SrLa3Rh8 (space group R3m, rhombohedral) | r2SCAN meta-GGA | plasma frequency 3.62 eV | rms Fermi velocity 4.25 ×10⁵ m/s | resistivity times mean free path 16.8 ×10⁻¹⁶ Ω m² | lowest plasma frequency 3.27 eV | highest plasma frequency 3.79 eV | resistivity times mean free path along best axis 15.6 ×10⁻¹⁶ Ω m²
BaAg6Ga2 (space group P4/mmm, tetragonal) | r2SCAN meta-GGA | states at the Fermi level 0.38 per eV per atom
KSnMoF6 (space group P3, trigonal) | r2SCAN+U shifted to the HSE06 gap | refractive index at long wavelengths 1.70 | electronic permittivity 2.90 | refractive index at 589 nm 1.74 | birefringence at long wavelengths 0.071 | birefringence at 589 nm 0.082 | Abbe number 27
bixbyite indium sesquioxide (space group Ia-3, cubic) | DD-r2SCANH with spin-orbit coupling | calculated band gap 3.56 eV; vs observed: band gap 2.9 eV (cubic bixbyite)
YUO4 (space group I41/amd) | vdW-DF2 | largest spin moment on one atom 1.056 μB
TbAgTe2 (space group P-421m), at 300 K | r2SCAN+rVV10 | cubic forces at classical thermal displacements percent of harmonic 23 | four phonon percent of heat carrying phonons scattering 12 | tunnelling percent of conductivity 13
AgSb (space group Pmma) | rSCAN | refractive index at 193 nm 0.929 | extinction coefficient at 193 nm 1.891
Sc3HfCo8 (space group R3m, rhombohedral) | r2SCAN meta-GGA | bulk modulus 143 GPa
InPSb (Sb content 18.75%)–AlPSb (Sb content 62.5%) heterointerface, (001) orientation, at the in-plane lattice constant of InP | HSE06 with spin–orbit coupling | electron barrier from the first layer into the second 0.544 eV | hole barrier from the first layer into the second 0.026 eV | calculated first layer's gap 0.813 eV | calculated second layer's gap 1.383 eV
SrSe (100) (Fm-3m) covered by ZnSe2 (100) (Pa-3) | r2SCAN+rVV10 | work of separation 0.523 J/m² | shortest distance across 3.14 Å | interface dipole 0.423 eV
La7GeBi2N2 (space group I4/mmm, tetragonal) | r2SCAN+rVV10 | field gradient Vzz (Ge) -0.73 ×10²¹ V/m² | field gradient's asymmetry (Ge) 0.00 | quadrupole coupling size (Ge) 3.44 MHz | highest NQR line (Ge) 0.573 MHz | field gradient Vzz (Bi) -10.8 ×10²¹ V/m² | field gradient's asymmetry (Bi) 0.00
Li4ZnSi (space group P-3m1, trigonal) | r2SCAN meta-GGA | bulk modulus 39 GPa
Sr6N2BiSb (space group Fm-3m) | DFT (PBEsol) | transverse speed of sound in a polycrystal 2.757 km/s | elastic Debye temperature 299.5 K
monoclinic barium disilicate, point defect C_O, 8f (0.24, 0.44, 0.78) | r2SCAN with HSE06 band edges | transition level above valence band (-1/-2) 5.13 eV | transition level below conduction band (-1/-2) 1.44 eV
MgHfRh2 (space group Fm-3m, cubic) | r2SCAN meta-GGA | electrons per atom (filled shells, Hf 5d) 3.0 | band centre from the Fermi level (filled shells, Hf 5d) -3.23 eV | electrons per atom (filled shells, Rh 4d) 8.5 | band centre from the Fermi level (filled shells, Rh 4d) -3.09 eV
Cu (111) (Fm-3m) covered by LaH2 (111) (Fm-3m) | r2SCAN+rVV10 | work of separation 2.10 J/m² | shortest distance across 1.79 Å | contact potential -2.18 eV
EuZr(BO3)2 (space group R-3, rhombohedral) | r2SCAN meta-GGA | formation energy -3.14 eV per atom
gadolinium tantalate (space group P2/c, monoclinic) | r2SCAN meta-GGA | energy above hull 0.0 meV/atom | cohesive energy 7.40 eV/atom | density 8.81 g/cm³ | formation energy with spin-orbit coupling -3.509 eV/atom
La2Cu3InAl4 (space group P-4m2, tetragonal) | r2SCAN meta-GGA | plasma frequency 4.47 eV | rms Fermi velocity 6.21 ×10⁵ m/s | resistivity times mean free path 16.0 ×10⁻¹⁶ Ω m² | lowest plasma frequency 3.30 eV | highest plasma frequency 4.96 eV | resistivity times mean free path along best axis 13.1 ×10⁻¹⁶ Ω m²
Ca3Ga5 (space group Cmcm) | r2SCAN with spin–orbit coupling (remark: The undoped crystal's own electrons and holes change the coefficient by 10 μV/K or more up to 10²¹ per cm³ at 300 K, up to 10²¹ at 600 K and up to 10²¹ at 900 K, and the second set's often at heavier doping and lower temperature too. Those values hang on the overlap, and on giving electrons and holes the same relaxation time. r2SCAN can close a real gap. HSE06 gives these bands no gap) | undoped Seebeck coefficient (a, 300 K) 2 μV/K | undoped Seebeck coefficient (a, 600 K) 7 μV/K | undoped Seebeck coefficient (a, 900 K) 14 μV/K | undoped Seebeck coefficient (b, 600 K) 7 μV/K | undoped Seebeck coefficient (b, 900 K) 12 μV/K
Pb3ZrTi2O9 (space group Pmm2, orthorhombic) | r2SCAN meta-GGA | elastic constant (C11) 220 GPa | elastic constant (C12) 90.5 GPa | elastic constant (C13) 78.5 GPa | elastic constant (C22) 233 GPa | elastic constant (C23) 77.0 GPa | elastic constant (C33) 70.4 GPa
Ca3Zn2Ga (space group P4/mmm, tetragonal) | DFT (PBEsol) (remark: without LO-TO splitting) | highest zone-center phonon 178 cm⁻¹
MoIr3 on InAs(001) | r2SCAN meta-GGA | interface energy 1.46 J/m²
GeNb2O6 (space group R3m, rhombohedral) | r2SCAN meta-GGA | vibrational free energy (50 K) 64 meV/atom | vibrational free energy (100 K) 62 meV/atom | vibrational free energy (200 K) 52 meV/atom | vibrational free energy (298 K) 34 meV/atom | vibrational free energy (600 K) -57 meV/atom | vibrational free energy (1000 K) -234 meV/atom
orthorhombic Pr2SiO4Te, at T = 600 K | r2SCAN meta-GGA | cubic forces at classical thermal displacements percent of harmonic 21 | four phonon percent of heat carrying phonons scattering 15 | tunnelling percent of conductivity 21
MgCdTe2 (space group Cm), self-trapped electron | r2SCAN+rVV10 (remark: no self-trapped carrier was found) | trapping energy 0.00 eV
RbLaSiSe4 (space group P21, monoclinic) | r2SCAN+rVV10 | quadrupole coupling size (La) 34.2 MHz | highest NQR line (La) 7.03 MHz | field gradient Vzz (Si) -0.92 ×10²¹ V/m² | field gradient's asymmetry (Si) 0.48
Cs2Sb4O11 (space group C2/m) | r2SCAN meta-GGA | electron density of states mass 0.39 m_e | effective density of conduction states at 300 K 6e+18 per cm³ | distance to the next conduction band 1.50 eV | hole mass 18 m_e | hole density of states mass 12 m_e | effective density of valence states at 300 K 1e+21 per cm³
La2O2S (01-11) (P-3m1) covered by BaO (100) (Fm-3m) | r2SCAN+rVV10 | work of separation 0.80 J/m² | shortest distance across 2.50 Å | interface dipole -1.56 eV
W3Te2Se4 (space group P-6m2, hexagonal), point defect N_Se, 2g site at (0, 0, 0.41), under growth conditions most favorable to the defect | r2SCAN+rVV10 with HSE06 band edges | formation energy with Fermi level at valence band top (charge 0) 1.56 eV | formation energy with Fermi level at valence band top (charge -1) 1.77 eV
AuLi2 (space group I41/amd, tetragonal) | DFT (PBEsol) | volume 15.0 Å³ per atom
Sb7O6F9 (space group Aem2, orthorhombic) | r2SCAN+rVV10 | energy above hull 57 meV/atom | cohesive energy 4.02 eV/atom | density 5.19 g/cm³ | formation energy with spin-orbit coupling -1.981 eV/atom